We ran PBEsol on gamma-TiAl in P4/mmm (at 4 GPa) and found that its elastic constant C13 is 106.6 GPa, its elastic constant C33 is 189.5 GPa, its elastic constant C44 is 131.7 GPa, its Poisson's ratio (Hill average) is 0.267, its longitudinal speed of sound in a polycrystal is 7.611 km/s and its transverse speed of sound in a polycrystal is 4.293 km/s. As measured, TiAl (γ, P4/mmm) at ambient pressure has a Poisson's ratio of 0.238. We ran PBEsol on CdS2Zn in P-4m2 and found that its elastic constant C13 is 60.99 GPa, its elastic constant C33 is 92.48 GPa, its elastic constant C44 is 33.79 GPa, its Poisson's ratio (Hill average) is 0.346, its longitudinal speed of sound in a polycrystal is 4.709 km/s and its transverse speed of sound in a polycrystal is 2.287 km/s. When HfMoN in P3m1 is calculated with r2SCAN, the elastic constant C13 is 150.1 GPa, the elastic constant C33 is 446.6 GPa, the elastic constant C44 is 103.8 GPa, the Drude plasma energy (mean over directions) is 4.601 eV, the Drude plasma energy (in the basal plane) is 4.482 eV and the Drude plasma energy (along c) is 4.829 eV. When Al2PSb in P-4m2 (-0.75% uniaxial strain along [001]) is calculated with PBEsol, the elastic constant C13 is 51.72 GPa, the elastic constant C33 is 98.54 GPa, the elastic constant C44 is 45.40 GPa, the energy relative to the unstrained cell is 0.284 meV/atom, the uniaxial stress, positive in tension is -0.488 GPa and the Poisson's ratio (Hill average) is 0.275. When α-Tl is calculated with PBEsol, the elastic constant C13 is 29.66 GPa, the elastic constant C33 is 64.76 GPa, the elastic constant C44 is 9.93 GPa and the Poisson's ratio (Hill average) is 0.416. When Tl (P63/mmc) is measured, the C13 is 29.9 GPa (hexagonal, single crystal, 298 K), the C33 is 52.8 GPa (hexagonal, single crystal, 298 K, adiabatic), the C44 is 7.2 GPa (hexagonal, single crystal, 298 K) and the Poisson's ratio is 0.45 (polycrystal, 295 K). When Ir2CuAl in P3m1 is calculated with PBEsol, the elastic constant C13 is 134.0 GPa, the elastic constant C33 is 441.3 GPa, the elastic constant C44 is 91.62 GPa, the Drude plasma energy (mean over directions) is 4.851 eV, the Drude plasma energy (in the basal plane) is 5.320 eV and the Drude plasma energy (along c) is 3.741 eV. When CoRuSi2 in P4/mmm is calculated with PBEsol, the elastic constant C13 is 165.4 GPa, the elastic constant C33 is 441.5 GPa, the elastic constant C44 is 76.99 GPa, the Drude plasma energy (mean over directions) is 4.511 eV, the Drude plasma energy (in the basal plane) is 4.935 eV and the Drude plasma energy (along c) is 3.515 eV. When Al2AsSb in P-4m2 (+1.5% biaxial strain in the (001) plane) is calculated with PBEsol, the elastic constant C13 is 43.72 GPa, the elastic constant C33 is 83.08 GPa, the elastic constant C44 is 42.81 GPa, the energy relative to the unstrained cell is 3.245 meV/atom, the mean in-plane stress, positive in tension is 1.321 GPa and the Poisson's ratio (Hill average) is 0.259.